First-principles data

cubic perovskite CsMgCl$_3$ (Pm$\bar{3}$m, no. 221) by MS-PBEl => volume per atom 27.6 Å^3/atom
La$_6$Pt$_2$Se$_3$S (C2/m, no. 12) by r2SCAN+rVV10 => density of states at the Fermi level with spin-orbit coupling 0.69 per eV per atom
TaAg$_2$Au$_8$ (Immm, no. 71) by r2SCAN => density of states at the Fermi level with spin-orbit coupling 0.41 per eV per atom
SrNb$_2$O$_6$ (P6$_3$/mcm, no. 193) by r2SCAN => m$_e$* in the ab plane 4.0 mₑ, conduction-band effective mass along c 4.1 mₑ
Sr$_6$IrPt (P$\bar{3}$1c, no. 163), neutral missing Sr atom, 32-atom host supercell, chemical potentials taken from the elemental phases by r2SCAN => energy of formation 2.29 eV
InAlS$_2$ (C2/m, no. 12) by r2SCAN+rVV10 => effective mass of electrons 0.29 mₑ
Sr2Pd3Sn2 (C2/m) by r2SCAN => lightness (L*) 75, CIE a* 2, yellowness (b*) 6, metric chroma C*$_{ab}$ 6
PdPtSn$_2$S$_8$ (P$\bar{1}$, no. 2), (100) biaxial strain, ε = +3.6% by r2SCAN+D3(BJ) => lowest optical phonon frequency at Γ (imaginary shown as negative) 76.52 cm-1
Sc$_6$CrO$_{12}$ (R$\bar{3}$, no. 148) by r2SCAN => bulk modulus divided by modulus of rigidity 3.61, P-wave velocity V$_P$ 7.74 km s⁻¹, transverse acoustic velocity 3.48 km s⁻¹, Debye sound velocity v$_D$ 3.92 km s⁻¹, Debye characteristic temperature 526 K, minimum lattice thermal conductivity κ$_{min}$ 1.7 W/m·K
PdCu$_2$ (C2/m, no. 12), at 8 gigapascals by PBEsol => volume per atom 12.0 Å^3/atom
Nb$_5$Pd$_4$Pt (P4/mmm, no. 123) by r2SCAN => elastic stiffness constant C$_{11}$ 381 GPa, elastic stiffness constant C$_{12}$ 98.9 GPa, elastic stiffness constant C$_{13}$ 154 GPa, elastic stiffness constant C$_{33}$ 341 GPa, elastic stiffness constant C$_{44}$ 122 GPa, elastic stiffness constant C$_{66}$ 24.9 GPa
YRhGa (Pnma) by r2SCAN (remark: metallic, and in good metals electrons carry most of the heat) => Wiedemann–Franz estimate of κ$_e$ at room temperature 15 W/m·K, bulk modulus divided by modulus of rigidity 4.05, P-wave velocity V$_P$ 4.52 km s⁻¹, transverse acoustic velocity 1.95 km s⁻¹, Debye sound velocity v$_D$ 2.20 km s⁻¹, Debye characteristic temperature 246 K, minimum lattice thermal conductivity κ$_{min}$ 0.66 W/m·K
Cu$_2$InAlSe$_4$ (C2, no. 5) by HSE06 => strong-absorption onset (α = 10 μm⁻¹) 2.613 eV, optical reflectance for 589 nm light 24.65 %, 589 nm refractive index 2.936, extinction coefficient at 589 nm 0.305, 193 nm refractive index 2.273, extinction coefficient at 193 nm 1.408
BaPtP2O7 (C2/m) by r2SCAN+rVV10 => magnetization M 0.00 μB per atom
GaAl$_3$N$_4$ (P$\bar{4}$m2, no. 115), (001) biaxial strain, ε = -2.4% by rSCAN => calculated minimum direct band gap 4.059 eV; vs measured: Al0.75Ga0.25N (alloy, wurtzite, P63mc): band gap 5.25 eV (film, 300 K, deep-UV photoluminescence)
Co$_2$CuPtNi$_2$Si$_6$ (Pm, no. 6), 1:1 superlattice by BLYP => average DOS within approximately ±0.4 eV of the Fermi level 0.451 states/eV per atom